Simulation summary

At the DFT-PBEsol level, tetragonal zircon BiVO₄ (I4₁/amd, no. 141) ((100) biaxial strain, ε = -0.8%) shows an atomic volume of 14 Å³ per atom. In the lab, unstrained BiVO4 (I41/amd) shows a volume of 14.63 Å³/atom (diffraction).
According to DFT-r2SCAN, Fe₃Co₄ (I4/mmm, no. 139) has a magnetization of 2.35 T and a spin polarization P at the Fermi energy of -26 %.
At the DFT-r2SCAN level, La2Ni3RuGa4 (P-4m2) shows a magnitude of e²qQ/h at the Ru site of 73.8 MHz and a highest Ru NQR frequency of 22.1 MHz.
According to r2SCAN+U+rVV10 shifted to the HSE06 gap, Rb₂CaMnCl₆ (Fm-3m, no. 225) has a direct absorption onset at α = 10 μm⁻¹ of 6.80 eV, a direct absorption coefficient at 589 nm of 0.00 per μm and an ideal solar cell efficiency η (thickness L = 0.5 μm, direct absorption) of 0.0 %.
According to PBEsol+SOC, Co₂PdGeSi₂ (P4/mmm, no. 123) has a N(E) within ~0.2 eV of EF of 0.673 states/eV per atom, a highest spin moment of any atom of 0.470 μB and a maximum on-site orbital magnetic moment (absolute value) of 0.022 μB.
According to r2SCAN with spin–orbit coupling, electrons in Mg2PtSi (P63/mmc) (remark: The undoped crystal's own electrons and holes change the coefficient by 10 μV/K or more up to 10²¹ per cm³ at 300 K, up to 10²¹ at 600 K and up to 10²¹ at 900 K, and the second set's often at heavier doping and lower temperature too. Those values, of which some even have their sign reversed, hang on the overlap, and on giving electrons and holes the same relaxation time) has a Seebeck coefficient α for a doping density of 1e+18/cm³ at 900 K of 2 uV/K and a Seebeck coefficient α for a doping density of 1e+19/cm³ at 900 K of 2 uV/K.
According to DFT (LDA), MgSn₃O₄ (I4mm, no. 107) ([110]–[001] shear strain: +2.4%) has an average electron effective mass of 0.46 m0.
According to DD-RSH-CAM, Cu_Mg in Mg₂SnGeN₄ (Pmn2₁, no. 31) (1 in every 8 substituted) (remark: doubtful) has a theoretical width of the largest electronic gap close to EF of 3.216 eV.
At the DFT-HSE06 level, S_O in amorphous Si₄₀N₄₀O₂₀ (site-to-site average) (remark: this method failed its lab check in oxides; a learned potential made the glass; often metastable) shows a (+/2+) CTL above the VBM of -0.32 eV, a (+/2+) CTL below the CBM of 5.00 eV, a (0/2+) CTL above the VBM of 0.00 eV and a (0/2+) CTL below the CBM of 4.69 eV.
At the DFT-r2SCAN level, Fe9Al3O2 (P-3m1) shows a net magnetization of 1.5 μB per atom.
According to r2SCAN with HSE06 band edges, Al_Sn in Be₂SnGeAs₄ (I-4, no. 82) (under the most favorable growth conditions for the defect) has a formation energy ΔEf with the Fermi level at the center of the bandgap of -0.21 eV.
At the r2SCAN+rVV10 level, C₆H₁₆Cl₂N₄O₁₀ (P2₁/c, no. 14) shows a H–N nearest-neighbor distance of 1.02 Å, a C–H nearest-neighbor distance of 1.09 Å, a C–O nearest-neighbor distance of 1.23 Å and an O–Cl nearest-neighbor distance of 1.44 Å.